DFT results

ordered CsLi2As0.5Sb0.5 (space group Pmm2) by r²SCAN => a-axis length 4.652 Å, b-axis length 7.311 Å, c lattice constant 6.947 Å
ScInSi2O7 (space group Imma), -3% biaxial strain in the (001) plane by r²SCAN => a-axis length 6.387 Å, b-axis length 6.489 Å, c lattice constant 9.536 Å, crystal density 5.512 g cm⁻³, average nearest-neighbor distance 1.824 Å, minimum distance from Si to its nearest neighbors 1.732 Å
L10 TiAl by r²SCAN => a-axis length 2.810 Å, c lattice constant 4.075 Å; vs observed: TiAl (tetragonal P4/mmm): a = 2.831, c = 4.067 Å (phase in multiphase Ta-doped Ti-Al alloy, XRD Rietveld refinement)
ScMnNi4 (space group F-43m) by r²SCAN => a-axis length 6.729 Å, crystal density 7.296 g cm⁻³, average nearest-neighbor distance 2.508 Å
Ga4SnSe7 (space group Pc) by revPBE+D3 (remark: D3 may have made this false) => a-axis length 7.572 Å, b-axis length 6.607 Å, c lattice constant 12.933 Å, lattice parameter β 106.74 degrees; vs observed: a = 7.577, b = 6.666, c = 13.023 Å (293 K, X-ray diffraction, on the paper's own axes)
HoCoO3 (space group Pnma) by optB88-vdW => a-axis length 5.485 Å, b-axis length 7.354 Å, c lattice constant 5.108 Å; vs observed: a = 5.416, b = 7.375, c = 5.144 Å (diffraction, on the paper's own axes)
Mg4Zn4S5Te3 (space group P3m1) by r²SCAN => a-axis length 4.099 Å, c lattice constant 27.06 Å
Mg4Nb2O9 (space group P-3c1) by HSE06+D3 => a-axis length 5.108 Å, c lattice constant 13.850 Å; vs observed: a = 5.171 Å (Nb2Mn4O9 type)
NaLaTe2 (space group P-3m1) by r²SCAN => a-axis length 4.571 Å, c lattice constant 7.821 Å, crystal density 4.895 g cm⁻³, average nearest-neighbor distance 3.264 Å
ZrPd2Zn3 (space group P4mm) by r²SCAN => a-axis length 3.170 Å, c lattice constant 9.237 Å, crystal density 8.950 g cm⁻³, average nearest-neighbor distance 2.671 Å, mean Zr–neighbor distance (14 nearest neighbors) 3.021 Å
MgZrNi2 (space group Fm-3m) by r²SCAN => a-axis length 6.208 Å, crystal density 6.467 g cm⁻³, average nearest-neighbor distance 2.688 Å
ordered Sn0.125Si0.875 (space group I-42m) by r²SCAN => a-axis length 5.581 Å, c lattice constant 11.12 Å
YSc2ZrSb2 (space group I4mm), niobium incorporated on the zirconium sublattice (NbZr), 1 out of 5 by r²SCAN => a-axis length 4.226 Å, c lattice constant 16.05 Å, ⟨d_NN⟩ (dopant site, 5-fold coordination) 3.045 Å, ΔV_atom/V_atom -0.594 %
rock-salt MgSe (space group Fm-3m), silicon incorporated on the selenium sublattice (SiSe), 1 out of 27 by r²SCAN => a-axis length 5.479 Å, ⟨d_NN⟩ (dopant site, 6-fold coordination) 2.769 Å, ΔV_atom/V_atom 0.343 %
L12 Cu3Au by LAK => a-axis length 3.818 Å; vs observed: a = 3.74 Å (ordered cubic)
ordered Mg0.5Cd0.5CoNiIn (space group P-4m2) by GGA-PBEsol => a-axis length 4.311 Å, c lattice constant 6.145 Å, crystal density 8.747 g cm⁻³, average nearest-neighbor distance 2.640 Å, minimum distance from Ni to its nearest neighbors 2.633 Å, longest Ni–neighbour distance in the first coordination sphere 2.661 Å